| Crystal | Symmetry | System | Functional | Remark | Result | experimental value |
|---|---|---|---|---|---|---|
| PuAl3 | R-3m | +3.6% uniaxial strain along [11-20] | PBEsol | not the ground state | lattice constant a 6.052 angstrom; lattice constant c 21.11 angstrom; density 7.086 g/cm³; average nearest-neighbour interatomic distance 2.881 angstrom; minimum first-shell distance around Pu 2.959 angstrom; longest Pu bond length in the first coordination shell 3.138 angstrom | unstrained PuAl3 (hexagonal, P63/mmc): density = 6.894 g/cm³ (form stable below 1188 K, X-ray density) |
| CuRhVS4 | Imma | - | r2SCAN | - | ρλ along the worst axis 50.7 ×10⁻¹⁶ Ω m²; current spin polarization 51 % | - |
| Mn₃Sn | #221 | - | r2SCAN | not the ground state | electronic DOS in a window of about ±0.2 eV centered on the Fermi energy 1.078 states/eV per atom; mean Fermi velocity ⟨vF⟩ 3.283 10⁵ m/s; spin polarization around the Fermi energy -64.59 %; max. atomic spin moment ms 3.842 μ_B | Mn3Sn (hexagonal, AB-stacked breathing kagome, P63/mmc): ordered moment = 3 μB (for Mn, neutron diffraction) |
| Zr₀.₄₈Al₀.₃₁Hf₀.₂₁O₁.₈₄₅ glass | - | - | r2SCAN+rVV10 | a learned potential made the glass; this method failed its lab check; its conductivities tend to be low | κAF(600 K) 1.13 W m⁻¹ K⁻¹ | - |